## ZnTe(100) [F-43m] covered by AlSb(100) [F-43m], coincidence cell 2
r2SCAN+rVV10 with dielectric-dependent hybrid r2SCAN band edges results
remark: this method missed its lab check
CBO (film − the substrate): -0.47 eV

## Ti3Sn (Pm-3m), Nb substituting for Sn, 1 in 8
r2SCAN+rVV10 results
energy of substitution: 1.36 eV

## copper(I) dicyanamide (Cmcm), biaxially strained by +2% in the (001) plane
HSE06+BSE results
Eb^exc of the direct-exciton ground state: 0.884 eV
photon energy of the first optically allowed exciton resonance: 3.290 eV
refractive index at 589 nm including excitonic effects: 2.221

## LaV3O9 (lanthanum vanadium oxide) (P21/m), Zr_La
r2SCAN with HSE06 band edges results
(0/+) CTL above the VBM: 2.67 eV
(0/+) CTL below the CBM: 1.53 eV

## V2SiO5 (I41/amd)
r2SCAN results
formation enthalpy: -2.79 eV/atom

## nickel orthosilicate (P63mc)
r2SCAN+U results
maximum magnetic moment on an individual atom: 1.72 μB
net magnetization: 0.00 T
energy of the lowest non-ferromagnetic order relative to the ferromagnetic state: -3 meV per magnetic atom
measured: Ni2SiO4 (Pnma): ordered moment 2.08 μB (for Ni, the larger of two sites' moments, at 2 K, by neutron diffraction, on a powder)

## 29.9Ta2O5·49.4TiO2·20.8GeO2 glass
r2SCAN with HSE06's shift results
remark: a learned potential made the glass
calculated optical band gap (Tauc): 4.291 eV
index of refraction (n) for 633 nm light: 2.140

## Ni5Cu2Ga (I4/mmm)
r2SCAN+SOC results
spin magnetization: 0.23 T

## stibivanite (VSb2O5) (C2/c)
r2SCAN+U shifted to the HSE06 gap results
refractive index at 589 nm nearly normal to the bc plane: 2.12
index of refraction along b at a wavelength of 589 nm: 2.15
refractive index at 589 nm at 8° to the c axis: 2.15

## MnNbO3 (manganese niobium oxide) (P-1)
r2SCAN+U results
shortest Nb–O bond length: 1.93 Å
shortest Mn–O bond length: 2.08 Å

## intermetallic SrPtZn (P63/mmc), keeping the BaPtZn lattice
r2SCAN results
min. optical phonon freq. at Γ (imag. as negative): 43.35 cm^-1
phonon-limited basal-plane resistivity at 300 K: 9.896 micro-ohm cm
c-axis ρe-ph at 300 K: 19.90 micro-ohm cm
dimensionless electron–phonon coupling λel-ph: 0.264
electron MFP at 300 K: 14.90 nm

## KGa5Te8 (potassium gallium telluride) (P2)
r2SCAN results
magnetic moment: 0.00 μB/atom

## intermetallic La2AuZn2 (C2/m)
r2SCAN results
ε2^inter(3 eV): 7.3
ε2^inter(5 eV): 6.3

## Pnma NiGe(001) on Fm-3m BaSe(100)
r2SCAN+rVV10 results
shortest nearest-neighbour distance across the interface: 2.55 Å
interface dipole barrier: 1.73 eV

## intermetallic AcMg2In2 (I4/mmm)
r2SCAN results
Drude plasma frequency: 3.68 eV
rms Fermi velocity ⟨v_F²⟩^(1/2): 6.65 ×10⁵ m/s
ρ0λ product: 26.5 ×10⁻¹⁶ Ω m²
ωp,min: 2.98 eV
maximum plasma frequency: 3.99 eV
product of resistivity and electron mean free path along the most favourable axis: 24.2 ×10⁻¹⁶ Ω m²

## SrV3O8 (strontium vanadium oxide) (C2/m)
HSE06 results
largest unsigned sphere-projected magnetic moment among vanadium sites: 0.77 μB

## Ga8Se3S5 (P1), neutral Se vacancy (site 1 of 3), 32-atom cell, from the pure elements
PBEsol+D3 results
remark: doubtful: it includes the strain energy of another functional's geometry
formation enthalpy: 2.67 eV

## Sr7CaMn4Ge8O4S24 (Cm)
r2SCAN results
crystallographic density Dx: 3.38 g/cm^3
energy relative to competing phases: 1 meV/atom
atomisation energy per atom: 4.39 eV/atom

## GaAl3N4 (gallium aluminum nitride) (P-43m), hole transport
r2SCAN+SOC results
thermopower S with 1e+18 carriers/cm³ at 300 K: 729 uV/K
thermopower S with 1e+19 carriers/cm³ at 300 K: 531 uV/K
thermopower S with 1e+20 carriers/cm³ at 300 K: 333 uV/K
thermopower S with 1e+21 carriers/cm³ at 300 K: 144 uV/K

## BiTe2 (C2/m)
r2SCAN+SOC results
remark: The undoped crystal's own electrons and holes change the coefficient by 10 μV/K or more up to 10¹⁹ per cm³ at 300 K, up to 10¹⁹ at 600 K and up to 10²⁰ at 900 K, and the second set's often at heavier doping and lower temperature too. Those values hang on the gap, and on giving electrons and holes the same relaxation time. r2SCAN usually makes a gap too narrow. HSE06 gives these bands a gap of 0.15 eV
intrinsic thermopower at 300 K with a scattering rate proportional to the density of states: -90 uV/K
intrinsic thermopower at 600 K with a scattering rate proportional to the density of states: -53 uV/K
intrinsic thermopower at 900 K with a scattering rate proportional to the density of states: -33 uV/K

## KHgSb (potassium mercury antimonide) (P63/mmc)
HSE06 results
calculated band gap with SOC: 0.24 eV
measured: band gap 0.2 eV (roughly, an indirect gap, at 10 K, by angle-resolved photoemission, on a single crystal)

## intermetallic Y5PdAl4 (P4/mmm)
r2SCAN results
ε2^inter(0.5 eV): 27
ε2^inter(0.75 eV): 25
ε2^inter(1 eV): 35
ε2^inter(1.25 eV): 29
ε2^inter(1.5 eV): 32
ε2^inter(2 eV): 26

## HfTeS4 (C2/m)
r2SCAN+rVV10 results
effective hole mass along a direction tilted 3° from the c axis: 0.16 m₀
hole mass along the b-axis: 0.43 m₀
mh at 3° to the (100) plane normal: 0.91 m₀

## InTaTeO5(TeO3) (Pca21)
r2SCAN results
E above hull: 2 meV/atom
atomisation energy per atom: 4.99 eV/atom
crystallographic density Dx: 7.06 g/cm^3
formation energy with SOC: -1.839 eV/atom

## Na2Cd2O3 (sodium cadmium oxide) (P21/c)
r2SCAN results
hole mass along the b-axis: 0.48 m₀
mh at 8° to the (100) plane normal: 1.1 m₀
effective hole mass along a direction tilted 8° from the c axis: 4.7 m₀

## Ba2FeTaO6 (Fm-3m)
PBEsol results
remark: not the ground state
largest atomic spin magnetic moment: 3.924 μB

## V4AlC2 (vanadium aluminum carbide) (Cmcm)
r2SCAN results
resistivity × MFP, worst axis: 32.3 ×10⁻¹⁶ Ω m²

## Sc4GaAlO (scandium gallium aluminum oxide) (Cmcm)
r2SCAN results
400–700 nm absorption cross section per volume of a sphere in water in the small-particle limit: 20 μm²/μm³
700–1350 nm absorption cross section per volume of a sphere in water in the small-particle limit: 5.3 μm²/μm³

## intermetallic Nb2Zn3Al (R-3m)
r2SCAN results
remark: metallic, and in good metals electrons carry most of the heat
Pugh's ductility index (B/G): 1.45
P-wave velocity VP: 6.29 km/s
vt: 3.77 km/s
Debye velocity: 4.17 km/s
Debye temperature θD: 504 K
minimum phonon thermal conductivity: 1.3 W m-1 K-1

## intermetallic LiMgPtGa (P63mc)
r2SCAN+rVV10 results
K0: 84 GPa

## CmOBr (P4/nmm)
r2SCAN+rVV10 results
Vzz(O): 0.32 ×10²¹ V/m²
quadrupole asymmetry parameter for oxygen: 0.00
O NQCC (absolute value): 0.200 MHz
highest pure quadrupole resonance frequency of oxygen: 0.060 MHz
Vzz(Br): -5.20 ×10²¹ V/m²
quadrupole asymmetry parameter for bromine: 0.00

## NaFe2I8 (sodium iron iodide) (C2/m)
r2SCAN+U+rVV10 results
modulus of the Fe atomic spin moment with SO coupling: 3.78 μB